{"compound": "K2O2Pd", "space_group": "Cmc2_1", "method": "GGA-PBEsol", "volume [Å³ per atom]": 16.3}
{"compound": "Hf2MnN4Sr", "space_group": "Cmcm", "method": "r²SCAN", "zz component of the Sr electric-field-gradient tensor in its principal axis system [×10²¹ V/m²]": -5.85, "Sr quadrupolar asymmetry parameter ηQ": 0.19, "absolute value of the nuclear quadrupole coupling constant of strontium [MHz]": 43.2, "highest-frequency Sr NQR line [MHz]": 7.17, "zz component of the Mn electric-field-gradient tensor in its principal axis system [×10²¹ V/m²]": 2.56, "Mn quadrupolar asymmetry parameter ηQ": 0.80}
{"compound": "β-OPPrZn", "space_group": "R-3m", "method": "r²SCAN", "centre of the most intense infrared absorption band [cm^-1]": 341, "IIR of the strongest band [km/mol]": 969, "sum of infrared (IR) band intensities [km/mol]": 3311, "highest longitudinal-optic (LO) polar mode frequency [cm^-1]": 525}
{"compound": "FHgRb", "space_group": "P4/nmm", "method": "GGA-PBEsol", "direction-averaged hole mass mh (harmonic mean) [mₑ]": 0.940, "GH [GPa]": 8.59, "polycrystalline Young's modulus (Hill) [GPa]": 22.45, "elastic stiffness c11 [GPa]": 38.21, "elastic stiffness c12 [GPa]": 23.71}
{"compound": "Zr2SSeTe2", "space_group": "P3m1", "method": "r2SCAN+rVV10", "bulk modulus B [GPa]": 30}
{"compound": "BaCaAlF7", "space_group": "P2/c", "method": "r²SCAN", "shortest Al–F distance [angstrom]": 1.76, "shortest Ca–F distance [angstrom]": 2.22, "shortest Ba–F distance [angstrom]": 2.56}
{"compound": "Pt3RhZn", "space_group": "Cmcm", "method": "r²SCAN", "plasma frequency [eV]": 4.26, "rms Fermi velocity ⟨v_F²⟩^(1/2) [×10⁵ m/s]": 3.48, "figure of merit ρ0λ [×10⁻¹⁶ Ω m²]": 10.9, "smallest principal plasma frequency [eV]": 2.71, "ωp,max [eV]": 4.96, "ρ × λ (best axis) [×10⁻¹⁶ Ω m²]": 8.12}
{"compound": "A15 GeV3", "space_group": "Pm-3n", "method": "r²SCAN", "computed band gap [eV]": 0.00, "expt.": "band gap = 0 eV (a metal, no gap)"}
{"compound": "GaLa2Pt4Sn3", "space_group": "P-4m2", "method": "r²SCAN", "bulk resistivity times mean free path along the axis where the product is largest [×10⁻¹⁶ Ω m²]": 51.2}
{"compound": "Mo2RhTa3(010) slab", "space_group": "Cmmm", "system": "13.4 Å film", "method": "vdW-DF-cx", "WF [eV]": 4.52}
{"compound": "Al2BaGe2La", "space_group": "P-3m1", "method": "r²SCAN", "volume-specific absorption cross-section σ_abs/V of a small sphere in H₂O (400–700 nm) [μm²/μm³]": 14, "volume-specific absorption cross-section σ_abs/V of a small sphere in H₂O (700–1350 nm) [μm²/μm³]": 7.6}
{"compound": "InO6Sc3", "space_group": "R3", "system": "temperature: 900, bands: hse06, carriers: electrons, doping: 19", "method": "phonons at Γ and the response to a field (r2SCAN)", "low-frequency dielectric constant used as input to AMSET": 17.0, "effective polar-mode energy Epo [meV]": 82}
{"compound": "K3AgPu2O9", "space_group": "P-3m1", "method": "r²SCAN", "me* (∥ ab) [mₑ]": 3.5, "electron mass parallel to the c-axis [mₑ]": 11}
{"compound": "Cd6FeO8", "space_group": "I4/mmm", "method": "r2SCAN+U", "valence band edge splitting ΔEv between spin channels [eV]": 0.09, "CBM offset between the two spin channels [eV]": 0.32}
{"compound": "Na6RaO4", "space_group": "P42/nmc", "method": "r²SCAN", "energy above the ground-state hull [meV atom⁻¹]": 44, "cohesive energy [eV atom⁻¹]": 3.28, "D_calc [g/cm3]": 3.82, "SOC-corrected formation energy [eV atom⁻¹]": -1.527}
{"compound": "Au2Ba3Bi2", "space_group": "C2/m", "method": "r2SCAN+rVV10", "real dielectric function ε1(633 nm)": 7.6, "imaginary relative permittivity (2nk) at 633 nm": 9.0}
{"compound": "IrNiZnZr", "space_group": "I-4m2", "method": "r²SCAN", "bulk resistivity times mean free path along the axis where the product is largest [×10⁻¹⁶ Ω m²]": 50.2}
{"compound": "CrO3Rb2", "space_group": "C2/c", "method": "r2SCAN+U", "rubidium 4p occupation number per atom": 5.9, "normalized first moment of the occupied Rb 4p projected density of states about the VBM [eV]": -11.42, "chromium 3d occupation number per atom": 4.0, "normalized first moment of the occupied Cr 3d projected density of states about the VBM [eV]": -3.47, "oxygen 2p occupation number per atom": 5.0, "normalized first moment of the occupied O 2p projected density of states about the VBM [eV]": -3.41}
{"compound": "Cl9Nb2Rb5S4", "space_group": "Immm", "method": "r2SCAN+rVV10", "energy above the ground-state hull [meV atom⁻¹]": 0.0, "cohesive energy [eV atom⁻¹]": 3.90, "D_calc [g/cm3]": 3.24}
{"compound": "AsCoGeO6", "space_group": "C2/c", "method": "r2SCAN+U", "DOS effective mass md* of the conduction band [mₑ]": 6.7, "electron effective density of states (Nc) at room temperature [cm^-3]": 4.3e+20, "separation between the lowest conduction band and the next one of the same spin [eV]": 0.39, "hole mass [mₑ]": 3.1, "density of states effective mass of holes [mₑ]": 4.1, "effective density of states in the valence band at room temperature [cm^-3]": 2.1e+20}
{"compound": "RbKSc2S4", "space_group": "P-6m2", "method": "HSE06+BSE", "ground-state direct-exciton binding energy [eV]": 0.590, "lowest bright exciton energy [eV]": 3.070, "index of refraction n at a wavelength of 589 nm accounting for electron-hole attraction": 2.614}
{"compound": "Zr3Mo4", "space_group": "I4/mmm", "method": "r²SCAN", "real dielectric function ε1(633 nm)": 0.24, "imaginary relative permittivity (2nk) at 633 nm": 34}
{"compound": "ordered PtTe0.5Se1.5", "space_group": "C2/m", "method": "HSE06 + SOC", "300 K undoped thermopower along the axis of third-highest σ [μV/K]": 267, "600 K undoped thermopower along the axis of third-highest σ [μV/K]": 61, "900 K undoped thermopower along the axis of third-highest σ [μV/K]": -30}
{"compound": "Cs3Hg2Br7", "space_group": "Cmmm", "method": "r2SCAN+rVV10", "formation enthalpy [eV atom⁻¹]": -1.32}
{"compound": "CuGaHg2Te4", "space_group": "I-42m", "method": "r2SCAN+rVV10", "avg. Bader charge (Cu) [e]": 0.23, "avg. Bader charge (Hg) [e]": 0.14, "avg. Bader charge (Ga) [e]": 0.70, "avg. Bader charge (Te) [e]": -0.30}
{"compound": "CrS6V2", "space_group": "C2/m", "method": "rev-vdW-DF2", "volume [Å³ per atom]": 16.7}
{"compound": "PbTaSe2", "space_group": "P-6m2", "method": "r²SCAN", "L*": 68, "CIELAB a* (+ red, − green)": -2, "b*": 1, "C* value in CIELAB color space": 2}
{"compound": "Li2S2SeSi", "space_group": "Cmc2_1", "method": "HSE", "computed minimum vertical gap between the valence and conduction bands [eV]": 4.03, "computed band gap including spin-orbit coupling [eV]": 3.94}
{"compound": "As4W5", "space_group": "I4/m", "method": "r²SCAN", "unscreened Drude plasma energy [eV]": 3.74, "minimum Drude plasma frequency over polarization directions [eV]": 2.66, "lowest plasmon energy ħω_pl [eV]": 23.07, "solar absorptivity of the opaque material [%]": 48, "luminous transmittance of a 10 nm thick film [%]": 24, "width of the photon-energy range with hyperbolic dispersion [eV]": 0.00}
{"compound": "Br5ClHfK2", "space_group": "I4mm", "method": "r2SCAN+rVV10", "formation enthalpy [eV atom⁻¹]": -1.89}
{"compound": "AlGaO3", "space_group": "Pna2_1", "system": "Ga self-interstitial", "method": "r2SCAN with HSE06 band edges", "number of unpaired electrons (q = +3)": 0.00, "number of unpaired electrons (q = +2)": 1, "number of unpaired electrons (q = +1)": 0.00}
{"compound": "NiCu3", "space_group": "Imm2", "method": "r²SCAN", "bulk resistivity times mean free path along the axis where the product is largest [×10⁻¹⁶ Ω m²]": 8.57}